Calculated properties

When SnGeSi6 (I-4) (3 + 3 superlattice) is calculated with PET-MAD-S 1.6 (machine-learned potential), the volume is 22.1 Å³/atom.
We ran r²SCAN on OsPS (No. 14) and found that its volume is 15.2 Å³/atom.
When potassium selenide (K<sub>2</sub>Se<sub>5</sub>) (No. 19) is calculated with r²SCAN+rVV10, the volume is 29.0 Å³/atom.
We ran r²SCAN on B20 PtAl (No. 198) and found that its volume is 14.5 Å³/atom.
We ran GGA-PBEsol on ordered Ga<sub>0.75</sub>Al<sub>0.25</sub>N (No. 215) (+0.8% equibiaxial strain in (001)) and found that its volume is 11.2 Å³/atom.
When unstrained GaN (P63mc) is measured, the volume is 11.52 Å³/atom (diffraction). When gallium nitride (GaN) (uniaxial [1-100] strain of -1.2%) is calculated with PET-MAD-S 1.6 (machine-learned potential), the volume is 11.3 Å³/atom.
We ran AM05 on intermetallic TiMo<sub>3</sub> (No. 123) and found that its volume is 15.2 Å³/atom.
When MgSn2As2 (Cmc21) is calculated with r²SCAN+rVV10, the volume is 26.4 Å³/atom.
We ran r²SCAN+rVV10 on Zn2GeS4 (I-42m) and found that its volume is 20.8 Å³/atom.
When intermetallic Ag<sub>2</sub>CuAl (No. 99) is calculated with MS-B86bl, the volume is 15.1 Å³/atom.
We ran r²SCAN on intermetallic Ho<sub>2</sub>Pd<sub>2</sub>In (No. 127) and found that its volume is 21.4 Å³/atom.
We ran r²SCAN+rVV10 on C21H14N2O3 (P-1) and found that its volume is 9.4 Å³/atom.
When Li<sub>3</sub>NiSb<sub>4</sub>O<sub>12</sub> (No. 1) is calculated with r²SCAN, the volume is 10.7 Å³/atom.
We ran r²SCAN on InSbTe2 (C2/m) and found that its volume is 37.8 Å³/atom.
We ran r²SCAN on lanthanum zinc silicide (LaZnSi<sub>2</sub>) (No. 11) (uniaxial [100] strain of -0.75%) and found that its volume is 19.9 Å³/atom.
When Rb2KHgF6 (P-1) is calculated with r²SCAN, the volume is 19.2 Å³/atom.